Simulation summary

monoclinic Mg2PdAu8 [C2/m]; r²SCAN; absolute value of eQV_zz/h at the palladium nucleus 94.1 MHz; highest Pd NQR frequency 27.7 MHz
L12 AuAg3 [Pm-3m]; rVV10; atomic volume 18 Å³/atom
ScNi2 (111) with an Al (111) overlayer; r2SCAN+rVV10; interfacial work of separation 4.44 J/m2; shortest distance across the interface 2.42 angstrom; contact potential -0.686 eV
tetragonal YNiAl5 [P4/mmm]; r²SCAN; electric field gradient Vzz at Y 0.66 ×10²¹ V/m²; EFG asymmetry parameter η at the Y site 0.00; electric field gradient Vzz at Ni -0.31 ×10²¹ V/m²; EFG asymmetry parameter η at the Ni site 0.00; absolute value of eQV_zz/h at the nickel nucleus 1.21 MHz; highest Ni NQR frequency 0.604 MHz
tetragonal Mg2Sc2Au3Zn [P-4m2]; r2SCAN+SOC; theoretical band gap 0.0 eV
monoclinic K2ScInO4 [P2/m], at the lattice parameters of K2TlInO4; GGA-PBEsol; lowest zone-center optical phonon frequency (negative if imaginary) 89.92 cm⁻¹; ε∞ (isotropic average) 4.040; static refractive index n(0) averaged over directions 2.010
orthorhombic Al5Sb3Te3 [Pmm2], at 600 kelvin; r2SCAN+rVV10; 100 × F_cubic/F_harmonic at classical thermal displacements 25; percentage of the inverse lifetime of heat-carrying phonons due to four-phonon collisions 29; percentage of lattice thermal conductivity from wave-like tunnelling 3
orthorhombic Ag2SiTe2Se [Cmc21]; r2SCAN+rVV10 shifted to the HSE06 gap; refractive index extrapolated to infinite wavelength 3.03; clamped-ion dielectric permittivity ε(∞) 9.15; real part of the complex refractive index at 589 nm 3.31; Δn(λ → ∞) 0.197; birefringence at 589 nm 0.484; threshold energy for direct absorption of 1 per micrometer 1.49 eV
monoclinic Ag2Sc2GeO6 [C2/m], at 300 kelvin; r²SCAN; phonon thermal conductivity in the a direction inside one 100 nm grain 7.4 W m-1 K-1; intragranular κ_lat along the b axis (grain size 100 nm) 6.8 W m-1 K-1; intragranular κ_lat along the c axis (grain size 100 nm) 8.4 W m-1 K-1
cubic Sc4Pd7Ga6 [Im-3m]; r²SCAN; electric field gradient Vzz at Sc 5.21 ×10²¹ V/m²; EFG asymmetry parameter η at the Sc site 0.00; absolute value of eQV_zz/h at the scandium nucleus 27.7 MHz; highest Sc NQR frequency 5.94 MHz; electric field gradient Vzz at Ga 0.50 ×10²¹ V/m²; EFG asymmetry parameter η at the Ga site 0.00
tetragonal K2Al3 [I4/mmm]; HLE16; theoretical lowest direct bandgap 0.945 eV
triclinic C8H19NO8 [P-1]; r2SCAN+rVV10; theoretical band gap 5.2 eV
PbS (100) with a CaAg (111) overlayer; r2SCAN+rVV10; shortest distance across the interface 2.60 angstrom
Co2NiAl [Fm-3m], -0.8% uniaxial strain along [111]; MEAM (force field); total energy per atom referenced to zero strain 0.862 meV/atom; uniaxial stress (+ tensile, − compressive) -3.128 GPa
YbCd [Pm-3m]; r²SCAN; root-mean-square displacement of Yb along one axis at 0 K 0.038 angstrom; root-mean-square displacement of Cd along one axis at 0 K 0.046 angstrom
Cs2P3 (111)/Ge (111) heterostructure; r2SCAN+rVV10 with HSE06 band edges; VBO (Cs2P3 − Ge) -0.530 eV; CBO (Cs2P3 − Ge) 0.187 eV
cubic Ba2ErNbO6 [Fm-3m]; r2SCAN+SOC; magnetic moment 0.3 μ_B/atom
LaNiPdAl [P-3m1]; r²SCAN; average QTAIM atomic volume of La 22.8 Å3; average QTAIM atomic volume of Ni 19.8 Å3; average QTAIM atomic volume of Pd 25.0 Å3; average QTAIM atomic volume of Al 11.2 Å3
tetragonal TaMoO4 [I41md]; HSE; theoretical band gap 0.4 eV
tetragonal La2HfIr4Si3 [P-4m2]; r²SCAN; single-crystal elastic constant C11 252 GPa; single-crystal elastic constant C12 131 GPa; single-crystal elastic constant C13 126 GPa; single-crystal elastic constant C33 234 GPa; single-crystal elastic constant C44 67.2 GPa; single-crystal elastic constant C66 89.2 GPa
tetragonal SrMgPdSn2 [P4/nmm]; r²SCAN; number of 4d electrons per palladium atom in filled states 9.4; occupied Pd 4d band centre relative to EF -3.34 eV; number of 5s electrons per tin atom in filled states 1.6; occupied Sn 5s band centre relative to EF -7.29 eV; number of 5p electrons per tin atom in filled states 3.4; occupied Sn 5p band centre relative to EF -2.27 eV
triclinic Ba3Nb2O2(PO4)4 [P-1], carbon substituting for oxygen, lattice site 2i, frac. coords [0.05, 0.19, 0.22]; r2SCAN with HSE06 band edges (remark: further charges may be stable); E_ZPL (electron capture, initial charge +4) 2.69 eV; structural relaxation energy after a defect of charge +4 captures an electron 1.05 eV; emission peak energy for radiative electron capture in charge state +4 1.64 eV
hexagonal InS [P63/mmc]; DFT-LDA; atomic volume 25 Å³/atom [measured: InS (Pnnm): volume 23.29 Å³/atom (diffraction)]
monoclinic La4BiSb2As [P2/m]; r2SCAN+rVV10; electric field gradient Vzz at Bi -1.36 ×10²¹ V/m²; EFG asymmetry parameter η at the Bi site 0.63; absolute value of eQV_zz/h at the bismuth nucleus 13.9 MHz; highest Bi NQR frequency 2.23 MHz; electric field gradient Vzz at As -0.46 ×10²¹ V/m²; EFG asymmetry parameter η at the As site 0.21